Ti₂Ga₃B (#44)
functional: r²SCAN
volume: 14.1 Å³/atom

Nb3Mo13 (Amm2), -0.8% biaxial strain in the (001) plane
functional: GGA-PBEsol
volume: 15.6 Å³/atom

Sm₂(CN₂)₃ (#12)
functional: r²SCAN
volume: 13.6 Å³/atom

PtAg₃ (#221)
functional: AM05
volume: 16.2 Å³/atom

Zn₃TeSe₂O₄ (#1), spin polarization neglected
functional: r²SCAN+rVV10
volume: 17.1 Å³/atom

WAl₃ (#5)
functional: r²SCAN
volume: 15.3 Å³/atom

MgFe₂O(PO₄)₂ (#62)
functional: r²SCAN+U
volume: 11.4 Å³/atom

Cs₂Cd(SeO₃)₂ (#166)
functional: r²SCAN
volume: 18.8 Å³/atom
experiment: volume 18.52 Å³/atom (298 K, diffraction)

C2F6S (P21/m), at 2 GPa
functional: PET-MAD-S 1.6+D3(BJ) (machine-learned potential)
volume: 12.0 Å³/atom

Sr₄GeI₄ (#12)
functional: r²SCAN+rVV10
volume: 40.1 Å³/atom

potassium hexafluoroarsenate(V) (#148), uniaxial strain ε = +3% along [0001]
functional: GGA-PBEsol
volume: 14.8 Å³/atom
experiment: unstrained KAsF6 (R-3): volume 14.17 Å³/atom (291 K, diffraction)

YHTeSe (Pm)
functional: r²SCAN+D3(BJ)
volume: 27.0 Å³/atom

LiV₂O₅ (#36)
functional: r²SCAN+U
volume: 12.5 Å³/atom
experiment: LiV2O5 (Cmcm): volume 12.53 Å³/atom (diffraction)

KNaOsO4 (I-4)
functional: WC
volume: 19.4 Å³/atom

Fr₂MnI₆ (#225)
functional: HSE06
volume: 46.1 Å³/atom

gamma′-GaSe (R-3m)
functional: rev-vdW-DF2
volume: 25.0 Å³/atom
experiment: GaSe (P63/mmc): volume 24.13 Å³/atom (diffraction)

Sr3Mn2RuO9 (P-3m1)
functional: r²SCAN+U
volume: 11.7 Å³/atom

MgHfPtZn (F-43m)
functional: GGA-PBEsol
volume: 16.6 Å³/atom

Rh₃Al (#194)
functional: r²SCAN+SOC
volume: 13.7 Å³/atom

MoIr₂Co (#40)
functional: PET-OMat-S (machine-learned potential)
volume: 13.8 Å³/atom

CoCu₄ (#166)
functional: r²SCAN
volume: 11.3 Å³/atom

PrEuTiO₄ (#2)
functional: r²SCAN+U
volume: 14.1 Å³/atom

RbCdPdBr₆ (#5)
functional: r²SCAN+rVV10
volume: 34.0 Å³/atom

La₂Pt₃Ga (#69)
functional: r²SCAN
volume: 22.8 Å³/atom